{"formula": "Sr₂Rh₂P", "sg": "C2/c", "xc": "r2SCAN", "abs. cross section per particle volume (small sphere in water, 400–700 nm) [μm²/μm³]": 19, "abs. cross section per particle volume (small sphere in water, 700–1350 nm) [μm²/μm³]": 3.9}
{"formula": "Sc₃Ni₄Zn", "sg": "R3̄m", "xc": "r2SCAN", "free-carrier plasma frequency [eV]": 5.18, "RMS Fermi velocity [×10⁵ m/s]": 4.75, "ρ0 × λ [×10⁻¹⁶ Ω m²]": 9.13, "minimum plasma frequency [eV]": 5.10, "maximum Drude plasma frequency [eV]": 5.33, "ρ × λ (best axis) [×10⁻¹⁶ Ω m²]": 8.81}
{"formula": "BaNiO₂", "sg": "Cmcm", "xc": "r2SCAN+U", "G-modulus [GPa]": 30.9, "modulus of elasticity [GPa]": 82.6, "negative ratio of transverse to axial strain": 0.34, "density ρ [g/cm³]": 6.03, "bulk modulus under hydrostatic loading [GPa]": 84.0, "A^U": 2.7}
{"formula": "Ba₂IrBiO₆", "sg": "P1̄", "xc": "HSE06", "remark": "doubtful", "atomic volume [Å3/atom]": 15}
{"formula": "NaIn₂GaF₆", "sg": "Fm3̄m", "xc": "LDA", "bulk modulus B0 [GPa]": 61}
{"formula": "Ag2Mg2SeO6", "sg": "C2/m", "xc": "r2SCAN", "effective mass of electrons at an angle of 13° to the normal of the ab plane [m₀]": 0.43, "me* along b [m₀]": 0.57, "electron effective mass at 13° from the a axis [m₀]": 0.73}
{"formula": "Fe₂Ni₇", "sg": "P6̄2m", "case": "-1.2% biaxial strain in the (10-10) plane", "xc": "PBEsol", "electronic DOS in a window of about ±0.2 eV centered on the Fermi energy [states/eV per atom]": 0.916, "spin polarisation of the electronic states near the Fermi level [%]": -56.44, "maximum spin magnetic moment on a single atom [Bohr magnetons]": 2.602, "E_strain [meV/atom]": 3.980, "average in-plane normal stress (+ tensile, − compressive) [GPa]": -5.021}
{"formula": "hexagonal magnesium boronitride", "case": "C_N, site 4e at 0 0 0.08, in the growth that favours it most", "xc": "r2SCAN with HSE06 band edges", "remark": "further charges may be stable", "defect formation energy at the valence band maximum (q = 0) [eV]": 1.70, "defect formation energy at the valence band maximum (q = -1) [eV]": 2.58}
{"formula": "Pd₅Au₄Zn", "sg": "P4/mmm", "xc": "r2SCAN", "Pd 4d orbital occupancy per atom": 9.5, "barycentre of the filled part of the Pd 4d band referenced to the Fermi energy [eV]": -2.25, "Au 5d orbital occupancy per atom": 9.7, "barycentre of the filled part of the Au 5d band referenced to the Fermi energy [eV]": -3.93, "Zn 3d orbital occupancy per atom": 10, "barycentre of the filled part of the Zn 3d band referenced to the Fermi energy [eV]": -7.18}
{"formula": "Sr₅Sn₂As₆", "sg": "Pbam", "xc": "HSE06", "calculated lowest direct bandgap [eV]": 0.70, "calculated E_gap with SO coupling [eV]": 0.64}
{"formula": "MgNb₂Se₄", "sg": "C2/m", "xc": "HSE06", "max abs(m) in Nb atomic spheres [Bohr magnetons]": 0.11}
{"formula": "Y₂NiRhO₆", "sg": "C2/m", "xc": "r2SCAN+U", "enthalpy of formation [eV per atom]": -2.5}
{"formula": "Sr₂Ag₂Sn₃", "sg": "C2/m", "xc": "r2SCAN", "average Bader volume of Sr [Å³]": 21.1, "average Bader volume of Ag [Å³]": 26.6, "average Bader volume of Sn [Å³]": 32.1}
{"formula": "PbCl2-type strontium difluoride", "xc": "LDA", "atomic volume [Å3/atom]": 14, "measured": "SrF2 (Fm-3m): volume 15.54 Å³/atom (diffraction)"}
{"formula": "CaSb₂SnO₆", "sg": "R3", "xc": "PBEsol", "remark": "doubtful", "hole eff. mass (directional harmonic avg.) [m₀]": 8.723}
{"formula": "Li2TaO3", "sg": "Immm", "xc": "r2SCAN+rVV10", "density ρ [g/cm³]": 7.46, "energy above the lowest-energy combination of other phases [meV/atom]": 99, "cohesive energy Ec [eV per atom]": 5.96, "total DOS at the Fermi energy [per eV per atom]": 0.18}